Calculated properties

PET-OMat-S (machine-learned potential) run on Cs2LaBiTe4 (space group P2/m) finished: lowest ω_opt(Γ) (< 0 if imaginary) = 30.55 cm⁻¹
r2SCAN+U shifted to the HSE06 gap run on Ba3Cr2NpO9 (space group P-3m1) finished: calculated absorption threshold measured from the band-gap energy = 0.06 eV, threshold energy for direct absorption of 10 per micrometer = 2.89 eV, α at 589 nm (direct transitions only) = 0.00 per μm, ideal solar cell efficiency η (thickness L = 0.5 μm, direct absorption) = 7.3 %
mBEEF run on AsB4GaSb4 (space group Cm), (001) in-plane biaxial strain of -3.6% finished: DOS near EF (about ±0.2 eV) = 0.081 states/eV per atom
r2SCAN+rVV10 run on HgNiSe2 (space group R-3m) finished: cell volume per atom = 19.7 Å3/atom
r²SCAN run on aluminate sodalite Al6Cd4O12Te finished: electron Fröhlich parameter αe = 1.71, electron-polaron binding energy Eb = 86 meV, polaron-renormalized electron effective mass = 0.48 m_e, αh = 11.3, average ħω_LO = 49 meV
r2SCAN+rVV10 run on Pb5STe4 (space group R-3m) finished: mh* (ab plane) = 0.13 m_e, c-axis hole effective mass = 0.44 m_e
r2SCAN+rVV10 run on Cs2Pt3S6U (space group Fmmm) finished: conduction-band effective mass along a = 1.1 m_e, effective electron mass in the c direction = 1.4 m_e, conduction-band effective mass along b = 18 m_e
r²SCAN run on Sr6YSc(BO3)6 (space group R-3) finished: cell volume per atom = 12.6 Å3/atom; vs experimental value: volume = 12.62 Å³/atom (diffraction)
r²SCAN run on Cu2PdTe6 (space group P-31m) finished: cell volume per atom = 24.1 Å3/atom
r2SCAN+U run on LuO4Pu2 (space group Fd-3m) finished: minimum Lu–O interatomic distance = 2.11 Å, minimum Pu–O interatomic distance = 2.45 Å
r²SCAN run on N6Na3TaU2 (space group C2/m) finished: separation of the two highest valence bands in the VBM spin channel = 1.10 eV
r²SCAN run on AuZn3Zr (space group P21/m) finished: K0 = 123 GPa
r2SCAN+rVV10 run on C10H8CdCl2N2 (space group C2/c) finished: band gap pressure coefficient = -147 meV/GPa, calculated band gap volume deformation potential = 2.09 eV, calculated volume deformation potential of the minimum direct band gap = 2.46 eV, bulk modulus under hydrostatic loading = 14.3 GPa
r2SCAN+rVV10 run on P2Pd3S8 (space group P-3m1), T/K = 600 finished: Λ_median of heat-carrying phonons = 17 nm, median heat-carrier speed = 1.6 km/s, median phonon scattering time for heat-carrying modes = 9.1 ps
r2SCAN+U run on orthorhombic perovskite NiO3Sm (remark: 4f moments left out) finished: bulk modulus under hydrostatic loading = 172 GPa; vs experimental value: bulk modulus = 167 GPa (powder, synchrotron XRD in a diamond anvil cell)
r2SCAN+rVV10 run on Al2BiSb (space group I-42d), T/K = 300 finished: ω at 50% κph accumulation = 36 cm⁻¹, ω at 90% κph accumulation = 82 cm⁻¹
DD-RSH-CAM run on AlGaSb2 (space group I-42d), antisite antimony on the gallium sublattice (SbGa) finished: (2+/+) defect level below the bottom of the conduction band = 0.98 eV, (+/0) defect level above the top of the valence band = 0.88 eV
r²SCAN run on Ag3Zn2In (space group Pmmn) finished: In NQCC (absolute value) = 60.9 MHz, highest pure quadrupole resonance frequency of indium = 10.0 MHz
r²SCAN run on langasite-type Ge2La3O14SbZn3 finished: Zn NQCC (absolute value) = 20.6 MHz, highest pure quadrupole resonance frequency of zinc = 6.11 MHz, EFG tensor eigenvalue Vzz for Ge = -4.25 ×10²¹ V/m², Ge quadrupolar asymmetry parameter ηQ = 0.00, Ge NQCC (absolute value) = 20.1 MHz, highest pure quadrupole resonance frequency of germanium = 3.36 MHz
r²SCAN run on Ga3Pd (space group Cmcm) finished: n(Pd 4d) per atom summed over filled states = 9.2, palladium 4d band centre (filled states only, Fermi level at zero) = -4.17 eV, n(Ga 4s) per atom summed over filled states = 1.1, gallium 4s band centre (filled states only, Fermi level at zero) = -6.19 eV, n(Ga 4p) per atom summed over filled states = 1.9, gallium 4p band centre (filled states only, Fermi level at zero) = -4.09 eV
r2SCAN+rVV10 with HSE06 band edges run on Pnnm CaBr2(100) on P-1 HfZrO4(110) [baddeleyite (110)] finished: valence band step from HfZrO4 to CaBr2 = 0.23 eV, conduction band step from HfZrO4 to CaBr2 = 0.74 eV
PET-OMAD-S (machine-learned potential) run on Ga3AlAsSb3 (space group P3m1) finished: cell volume per atom = 27.2 Å3/atom
HSE run on B6O18RhSr6Y (3-2-12) (space group R-3), O termination above O, O and O, from the bulk band edges finished: surface IP = 6.41 eV
r²SCAN run on CeF6Tl (space group Fm-3m) finished: Tl spin moment magnitude (with SOC) = 0.19 μ_B, Ce spin moment magnitude (with SOC) = 0.28 μ_B, total spin magnetization with SOC = 0.99 μB per formula unit